Simulation summary

ScPdNiGa in F-43m, No. 216 by DFT-LDA -> average volume per atom 14.0 Å³/atom
Ba2SrAl2Sn2 in Immm, No. 71 by r2SCAN meta-GGA -> Sn 5p PDOS per atom integrated over occupied states 3.7, centre of gravity of the occupied Sn 5p states with respect to the Fermi energy -1.92 eV
Y3Ru2In in P4/mmm, No. 123, -2% biaxial strain in the (110) plane by r2SCAN meta-GGA -> average volume per atom 21.4 Å³/atom
Rh3Se2 in C2/c, No. 15 by r2SCAN meta-GGA -> avg. Im ε_inter for λ from 800 to 2500 nm 40
ordered CdTe0.25Se0.5S0.25 in I-42m, No. 121, V_S, in the growth that favours it most by r2SCAN+rVV10 with HSE06 band edges -> formation energy with the Fermi level at midgap 1.21 eV
Sc2Cu7 in R-3m by r2SCAN meta-GGA -> DOS at the Fermi level 0.68 per eV per atom
Y3Rh7Si4 in C2/m, No. 12 by r2SCAN meta-GGA -> R(450 nm) 54 %, R(550 nm) 54 %, R(633 nm) 56 %, R(650 nm) 57 %
La3WO6Cl3 in P63/m, No. 176 by r2SCAN meta-GGA -> ν of the strongest IR band 322 cm⁻¹, highest infrared intensity among the vibrational modes 2602 km/mol, total infrared intensity 9984 km/mol, maximum polar-mode LO frequency ωLO 657 cm⁻¹
In2GaNAs2 in P3m1, No. 156 by HSE06 hybrid DFT (remark: without LO-TO splitting) -> highest-frequency Γ mode without LO–TO splitting 580 cm⁻¹
a-(Hf0.72Zr0.17Ti0.11)O2 by r2SCAN+rVV10 (remark: a learned potential made the glass) -> density ρ 8.200 g/cm³, Young modulus 145.264 GPa, ⟨CN_cation⟩ 6.295, average bond distance 2.094 Å, formation energy E_f -3.676 eV atom⁻¹
hexagonal Cd (0001) contact to cubic PoO2 (111) by r2SCAN+rVV10 with HSE06 band edges (remark: this method failed a lab check: a barrier's change between two metals on one substrate) -> φBp 2.68 eV
wurtzite CuI by r2SCAN and r2SCAN+rVV10 -> electronic dielectric constant 5.68, ε0 − ε∞ 1.02, refractive index n 2.38, birefringence magnitude 0.031, reflectance R (hν < Eg) 0.167, electronic polarizability 7.78 Å³ per formula unit [lab value: CuI (F-43m): electronic permittivity = 4.84; CuI (cubic, F-43m): refractive index = 2.346 (at 589 nm)]
YSb on CdSe (0001) by r2SCAN with HSE06 band edges (remark: this method failed a lab check: a barrier's change between two contacts on one III–V crystal; this method failed a lab check: a barrier's change between two nitrides or other such compounds on Si or Ge) -> φBn -0.20 eV, φBp 1.62 eV
BaRuO5 in R-3c, No. 167 by r2SCAN meta-GGA -> compression modulus 36 GPa
γ-TaON, V_N, site 4i at 0.05 0 0.86 by r2SCAN with HSE06 band edges (remark: further charges may be stable) -> luminescence band width at 300 K for capture of a hole by the defect with charge +1 0.56 eV
TlPd2Se3 in P-3m1, No. 164 by r2SCAN meta-GGA -> stiffness coefficient c11 83.6 GPa, stiffness coefficient c12 29.7 GPa, stiffness coefficient c13 20.1 GPa, stiffness coefficient c33 25.7 GPa, stiffness coefficient c44 11.8 GPa, stiffness coefficient c14 6.4 GPa
Hf2SSeTe2 in Pm by rVV10 -> min. optical phonon freq. at Γ (imag. as negative) 52.08 cm⁻¹
Fm-3m Al(111) on Pm-3m NbIr3(111) by r2SCAN+rVV10 -> ideal work of separation (W_sep) 4.97 J m⁻², smallest cross-interface atomic separation 2.54 Å, contact potential difference (CPD) -1.31 eV
Cs2Rb3NaCl6 in C2/m, No. 12 by r2SCAN+rVV10 -> energy above hull (E_hull) 56 meV/atom, cohesive energy Ec 3.31 eV atom⁻¹, density ρ 3.00 g/cm³
Sc2Ni3MnGe4 in P-4m2, No. 115, on the lattice of Y2Ni3MnGe4 by PBEsol+DMFT -> largest lasting magnetic moment of any d shell in the paramagnetic regime 2.540 μ_B, largest instantaneous d-shell moment m_inst 2.996 μ_B
orthorhombic YFeO3, on the r2SCAN+U structure by G0W0 from r2SCAN with spin-orbit coupling -> theoretical band gap 2.87 eV [lab value: band gap = 2.6 eV]
Al4CO4 in Cmc21 by r2SCAN meta-GGA -> stiffness coefficient c44 90.9 GPa, stiffness coefficient c55 78.9 GPa, stiffness coefficient c66 65.8 GPa
Rb2Ni3F8 in C2/m, No. 12 by r2SCAN+U -> energy above hull (E_hull) 57 meV/atom, density ρ 4.02 g/cm³
Ag5PS4Cl2 in Amm2, electrons by HSE06+SOC -> S (300 K, doping 1e+18 cm⁻³) -324 uV/K, S (300 K, doping 1e+19 cm⁻³) -144 uV/K, S (300 K, doping 1e+20 cm⁻³) -39 uV/K
Sr2CeO4 in Pbam, (100) surface, ending in O over O and Sr by r2SCAN meta-GGA -> surface energy 1.22 J m⁻²
LiSr3TcO6 in R-3c by HSE06 hybrid DFT -> theoretical direct gap Eg^dir 1.67 eV
Ba6Cu2Al in Immm, No. 71 by r2SCAN meta-GGA -> Ba 5d partial density of states at the Fermi level per eV per Ba atom 0.80, Cu 3d partial density of states at the Fermi level per eV per Cu atom 0.044, Al 3p partial density of states at the Fermi level per eV per Al atom 0.92
Na3MnCr3S8 in R-3m by r2SCAN meta-GGA -> energy above hull (E_hull) 0.0 meV/atom, cohesive energy Ec 3.88 eV atom⁻¹, density ρ 3.16 g/cm³
Bi2MgO4 in C2/m, No. 12 by r2SCAN meta-GGA -> density ρ 7.99 g/cm³, E_compound − E_competing phases 49 meV/atom, cohesive energy Ec 4.24 eV atom⁻¹
SrPd2ZnGa in I-4m2 by r2SCAN meta-GGA -> unscreened Drude plasma energy 5.53 eV, minimum unscreened plasma energy over polarizations 4.12 eV, lowest plasmon frequency 11.76 eV, plasmonic quality factor −ε1/ε2 at 633 nm 1.2, solar absorptivity of the opaque material 30 %, visible transmittance T_vis at a film thickness of 10 nm 40 %
La6Ag5Al(010) surface in Cmmm, No. 65, 8.0 Å film by r2SCAN meta-GGA -> average nearest-neighbor distance 3.184 Å, vertical distance between the film's topmost and bottommost nuclei 5.264 Å, minimum atomic pair distance r_min 3.105 Å
Ta2NiIrPt2Zn2 in C222, No. 21 by CHGNet 0.3.0 (machine-learned potential) (remark: without LO-TO splitting) -> highest-frequency Γ mode without LO–TO splitting 150 cm⁻¹